Within HSE06, MgPaF₆ [#87] is found to have a max abs(m) in Pa atomic spheres of 0.79 μB.

When MgTe (P63mc) is measured, the band gap is 3.49 eV (β, wurtzite, direct). Within BLYP, wurtzite MgTe is found to have a calculated bandgap of 2.27 eV.

Within r²SCAN, MnAl2Se3S [P1] (at 300 K) is found to have a phonon frequency below which 50% of the heat is carried of 40 cm⁻¹ and a phonon frequency below which 90% of the heat is carried of 80 cm⁻¹.

Ca₄IrGa₁₂ [#229] was studied in r²SCAN, where its K0 equals 67 GPa.

PoTeSe4 [P2/m] (+3.6% shear strain between [100] and [010]) was studied in LDA, where its calculated bandgap equals 0.00 eV.

Within r2SCAN+rVV10, Tl2AgPdCl6 [I4/m] is found to have a local magnetic moment on Pd of 0.49 μB.

Experiment gives unstrained ZnTe (zinc blende, F-43m) a highest zone-centre phonon of 177 cm⁻¹ (single crystal, 300 K, off-resonance Raman). ZnTe [P6422] (+2.25% uniaxial strain along [0001], other dimensions held) was studied in r²SCAN (remark: without LO-TO splitting), where its maximum zone-center phonon frequency (no LO-TO splitting) equals 179 cm⁻¹.

HfCr2Al4 [I4/mmm] was studied in r²SCAN, where its DOS(EF) equals 0.16 per eV per atom.

C₁₇H₁₁CoN₃O₄ [#7] was studied in r2SCAN+rVV10, where its local magnetic moment on Co equals 2.53 μB.

the Pb0.5Sr0.5ZrO3/PbHfO3 interface, strained to Pb0.5Sr0.5ZrO3 (001) was studied in a dielectric-dependent hybrid + spin-orbit coupling (remark: this method failed a lab check: barrier for electrons), where its Ec(PbHfO₃) - Ec(Sr₀.₅Pb₀.₅ZrO₃) equals -0.958 eV.

KTiSnCl₆ [#15] was studied in r2SCAN+U+rVV10, where its convex hull distance ΔE_hull equals 34 meV per atom, its density equals 2.65 g/cc and its formation energy per atom including spin-orbit coupling equals -1.707 eV/atom.

TiNbMoAl [#99] was studied in r²SCAN, where its stiffness matrix element C11 equals 275 GPa, its stiffness matrix element C12 equals 111 GPa, its stiffness matrix element C13 equals 115 GPa, its stiffness matrix element C33 equals 229 GPa, its stiffness matrix element C44 equals 77.3 GPa and its stiffness matrix element C66 equals 86.1 GPa.

NaCl-type TmBi was studied in r2SCAN+rVV10, where its bare intraband plasma frequency ħω_p equals 2.35 eV, its lowest plasmon excitation energy equals 13.20 eV, its solar absorptance of an opaque sample equals 58 %, its fraction of daylight transmitted by a 10-nm-thick film equals 31 % and its average imaginary part of the interband relative permittivity (800–2500 nm) equals 8.5.

Rh₂SbO₆ [#136] was studied in r²SCAN, where its zz component of the Rh electric-field-gradient tensor in its principal axis system equals -2.38 ×10²¹ V/m², its EFG asymmetry parameter η at the Rh site equals 0.80, its zz component of the Sb electric-field-gradient tensor in its principal axis system equals 7.51 ×10²¹ V/m², its EFG asymmetry parameter η at the Sb site equals 0.24, its magnitude of CQ(Sb) equals 98.6 MHz and its highest Sb NQR frequency equals 29.2 MHz.

Ag₂Ga₆Al [#146] was studied in r²SCAN, where its interband imaginary permittivity ε″ at 3 eV equals 8.8 and its interband imaginary permittivity ε″ at 5 eV equals 2.3.

Within r2SCAN+rVV10 with HSE06 band edges, NiSi₂(111) deposited on AlGaAs₂(112) [zincblende (110)] (remark: this method failed a lab check: a barrier's change between two metals on one substrate) is found to have an electron Schottky barrier of 0.85 eV and a hole Schottky barrier of 0.90 eV.

Within r²SCAN, the (31-3) face of Mg₅In₅Ga₂ [#12] (Mg₅In₅Ga₂-terminated, with Mg₅In₅Ga₂ beneath) is found to have a change in distance of the outermost Mg atoms from the slab midplane on relaxation of -0.06 Å and a change in distance of the outermost Ga atoms from the slab midplane on relaxation of -0.19 Å.

Ru(CO)₃(BF₄)₂·3H₂O [#148] was studied in r2SCAN+rVV10, where its average electron effective mass equals 9.20 m_e.

Within SOGGA, HfSnS₂ [#166] is found to have a near-Fermi-level density of states (DOS, window half-width ≈ 0.2 eV) of 0.420 states/eV per atom and a mean carrier speed at the Fermi energy of 7.250 10⁵ m/s.

HfN(100) on SiO₂(110) (I-42d) was studied in r2SCAN+rVV10 (remark: this method failed a lab check: work of separation), where its work of separation W_sep equals 1.25 J/m².

Sulfur at the nitrogen position in CdGaON [#29] was studied in r2SCAN with HSE06 band edges (remark: further charges may be stable), where its (+/0) CTL above the VBM equals 1.63 eV and its (+/0) CTL below the CBM equals 0.02 eV.

MgAl₂Si₆O₁₆ [#1] was studied in HSE06, where its calculated bandgap equals 6.67 eV.

Within r2SCAN+U, CeBi₂O₄Te [#123] is found to have a spectral reflectance R(λ) at 450 nm of 38 %, a spectral reflectance R(λ) at 550 nm of 32 %, a spectral reflectance R(λ) at 633 nm of 33 % and a spectral reflectance R(λ) at 650 nm of 33 %.

Na₃Tm₂BiSe₆ [#12] was studied in r2SCAN+rVV10 (remark: 4f levels left out), where its convex hull distance ΔE_hull equals 4 meV per atom, its density equals 6.02 g/cc and its formation energy per atom including spin-orbit coupling equals -1.583 eV/atom.